Computed values

Q: What does r2SCAN+U give for Mn5Cr(PO4)6 (P1, #1)?
A: The valence-band hole effective mass at an angle of 10° to the reciprocal axis c* is 1.9 m₀, the hole effective mass at 14° from [110] is 6.7 m₀ and the hole effective mass at 11° from [1−10] is 18 m₀.

Task: estimate the r2SCAN result for CdLaAuGa (F-43m, #216).
Answer: density ρ 9.445 g cm⁻³, mean nearest-neighbour (NN) spacing 3.092 angstrom, unit-cell edge length a 7.142 angstrom and mean Cd-site bond distance (CN = 8) 3.092 angstrom

Task: estimate the r2SCAN result for Rh2GeSb (Pmn2_1, #31).
Answer: volume 16.9 A^3/atom

Q: What does HSE06 give for the (210) surface of CdZn3Te4 (P-43m) (ending in half a plane of CdZn over Te, from the bulk band edges)?
A: The surface ionization potential is 5.66 eV.

Task: estimate the r2SCAN+rVV10 with HSE06 band edges result for the Tm (0001) (P6_3/mmc)/SnS2 (0001) (P-3m1) contact (remark: this method failed a lab check: a barrier's change between two metals on one substrate; 4f levels left out).
Answer: φ_Bn 1.24 eV and φ_Bp 1.04 eV

Task: estimate the r2SCAN result for AuCu3-type YSn3.
Answer: Y 4d projected DOS at the Fermi level (states/eV per Y atom) 0.59, Sn 5s projected DOS at the Fermi level (states/eV per Sn atom) 0.12 and Sn 5p projected DOS at the Fermi level (states/eV per Sn atom) 0.45

Q: What does PBEsol give for YIr3Si2 (P6/mmm, #191)?
A: The ΔH_f is -0.94 eV/atom.

Task: estimate the r2SCAN result for ZrCrAl (Imma).
Answer: number of electrons in occupied 4d states per Zr atom 3.1, normalized first moment of the occupied Zr 4d projected density of states about E_F -1.65 eV, number of electrons in occupied 3d states per Cr atom 5.0, normalized first moment of the occupied Cr 3d projected density of states about E_F -2.15 eV, number of electrons in occupied 3p states per Al atom 2.5 and normalized first moment of the occupied Al 3p projected density of states about E_F -2.82 eV

Task: estimate the r2SCAN result for WBe22 (Fd-3m, #227).
Answer: elastic constant C11 340 GPa, elastic constant C12 34.9 GPa and elastic constant C44 169 GPa

Q: What does r2SCAN give for Tc3Mn2C (P4_132, #213)?
A: The ΔH_f is -0.08 eV/atom.

Task: estimate the LDA result for wurtzite cadmium telluride (P6_3mc, #186).
Answer: volume 33.1 A^3/atom
In experiments on CdTe (F-43m), the volume is 34.01 Å³/atom (diffraction).

Q: What does HSE06 give for Cu(Sn) in columbite-type tin dioxide (1-in-16 replacement)?
A: The unit-cell edge length a is 4.704 angstrom, the b-axis lattice constant is 5.725 angstrom, the unit-cell parameter c is 5.194 angstrom, the average bond length at the dopant site (6 nearest neighbors) is 1.964 angstrom and the relative variation of the volume per atom is -1.183 %.